[r2SCAN+U] Cu1 K1 O4 P1 [#64]: largest local spin moment inside an integration sphere = 0.69 Bohr magnetons, avg. spin splitting (VBM − 1 eV to VBM) = 0.035 eV, avg. spin splitting (CBM to CBM + 1 eV) = 0.026 eV, energy change from the most favourable altermagnetic order to the most favourable competing order = 0.0 meV per magnetic atom
[r2SCAN shifted to the HSE06 gap] K1 Mg1 P1 [#129]: n_o(589 nm) = 2.65, refractive index for 589 nm light polarised parallel to the c-axis = 2.60
[DFT-PBEsol] Fe3 Mn1 [#225]: computed energy gap = 0.00 eV
[DFT-HSE06] InGa5Sb6 [P2]: computed largest energy gap near the Fermi level = 0.594 eV, computed highest occupied to lowest unoccupied eigenvalue gap = 0.594 eV
[DFT-r2SCAN] film of Os3Ta on a-ZrO2 (remark: a learned potential made the glass): electrode work function (WF) after interface cleavage = 4.486 eV, work of separation with slabs frozen at the interface geometry = 3.298 J/m2
[DFT-r2SCAN] ZrAl3/ZnSe (001) Schottky contact: areal energy density of the interface = 0.57 J/m2
[DFT-r2SCAN] wurtzite GaN [P63mc], at 300 K: median free path ℓ of the phonons that carry heat = 360 nm, median velocity of the phonons responsible for heat conduction = 4.0 km/s, median heat-carrier lifetime = 66 ps
[DFT-HSE06] Mg30 O32 Sr1 Zn1 [#123]: computed energy gap = 5.66 eV
[DFT-PBEsol] Al4 N3 P1 [#156]: V/N = 12.5 Å³ per atom
[HSE06+BSE] Ag1 B1 Ge1 S4 [#82]: reflectance at 589 nm = 22.93 %, refractive index n (λ = 589 nm) = 2.838
[HSE06 with spin–orbit coupling] high-temperature BaGeO3, electron carriers: thermopower S with 1e+18 carriers/cm³ at 900 K = -526 μV/K, thermopower S with 1e+19 carriers/cm³ at 900 K = -330 μV/K, thermopower S with 1e+20 carriers/cm³ at 900 K = -150 μV/K
[DFT-PBEsol] Ba1 N4 Sn2 Sr1 [#82], +1% [110] uniaxial strain: frequency of the lowest Γ-point optical mode (negative values denote imaginary frequencies) = 105.3 cm⁻¹
[SCAN] B2 Ga2 N5 Y1 [#160]: V/N = 10.3 Å³ per atom
[DFT (LDA)] MgZnO2 [R-3m]: V/N = 9.2 Å³ per atom
[LAK] Pt1 V1 [#123]: V/N = 14.4 Å³ per atom [expt.: volume 14.08 Å³/atom (diffraction)]
[r2SCAN+U] Cd1 Fe1 Mg14 O32 Si8 [#2]: G = 78 GPa, modulus of elasticity = 196 GPa
[DFT-r2SCAN] La3Y2Ge3 [P63/mcm]: mean Bader basin volume V_Bader of La = 27.7 Å3, mean Bader basin volume V_Bader of Y = 18.4 Å3, mean Bader basin volume V_Bader of Ge = 35.0 Å3
[DFT-r2SCAN] PdGe4 [Ccce]: 400–700 nm absorption cross section per volume of a sphere in water in the small-particle limit = 8.2 μm²/μm³, 700–1350 nm absorption cross section per volume of a sphere in water in the small-particle limit = 2.7 μm²/μm³
[DFT-r2SCAN] Bi2 Ir1 O8 Pt1 [#10]: maximum ρλ over the transport axes = 255 ×10⁻¹⁶ Ω m²
[DFT-r2SCAN] RbBa2AcF8 [I-4m2]: computed energy gap = 7.24 eV
[DFT-r2SCAN] Cd1 Mg4 S5 [#156]: high-frequency dielectric constant = 4.05, lattice contribution to the static dielectric constant = 2.74, n = 2.01, birefringence magnitude = 0.011, reflectivity below the band gap = 0.113, electronic dipole polarizability = 27.9 Å³ per formula unit
[RPA@PBEsol] Al1 Mn1 Nb1 [#194], magnetic ordering: ferromagnetic (remark: doubtful: it includes the strain energy of another functional's geometry): heat of formation = -0.22 eV per atom
[rev-vdW-DF2] C12H14Ru [P212121], at 1.5 GPa: computed minimum vertical band gap = 2.964 eV
[DFT-HSE06] ordered AuTe0.5S0.5 [#8]: computed min. direct gap = 1.52 eV
[EAM (force field)] Ag2Cu3 [R-3m]: V/N = 15.3 Å³ per atom
[DFT-PBEsol] Cd2 Hg1 [#139]: total magnetic moment per atom = 0.00 μB/atom
[DFT-r2SCAN] Y2Pd5Pt [Pbam]: closest Pd–Pt contact distance = 2.89 Å, closest Y–Pd contact distance = 2.89 Å
[r2SCAN+rVV10] Ba3Pu2O7 [Cmc21]: V/N = 17.7 Å³ per atom
[DFT-HSE06] ordered LiCl0.75Br0.25 [#221], +1.2% equibiaxial strain in (001): computed energy gap = 7.19 eV
[DFT-r2SCAN] YScIrCu [F-43m]: unscreened intraband plasma energy = 5.03 eV, ħω of the lowest plasmon = 12.70 eV, localized surface plasmon resonance quality factor −ε_1/ε_2 at 633 nm = 0.04, solar energy absorption of an opaque layer = 43 %, visible light transmittance of a 10 nm film = 37 %, absorptive part ε_2 of the interband dielectric function averaged from 800 to 2500 nm = 28
[r2SCAN+rVV10] Cs2CdBr3Cl [Immm]: electric field gradient V_zz at Cl = 11.4 ×10²¹ V/m², asymmetry parameter of the electric field gradient at Cl = 0.12, Cl quadrupolar coupling constant C_Q (absolute value) = 22.6 MHz, highest NQR transition frequency for Cl = 11.3 MHz
[HSE06 with spin–orbit coupling] Cu4 P8 Si1 [#88], electron carriers: maximum PF/τ at room temperature = 25 ×10¹⁰ W/(m K² s), maximum PF/τ at 600 K = 52 ×10¹⁰ W/(m K² s), maximum PF/τ at 900 K = 65 ×10¹⁰ W/(m K² s)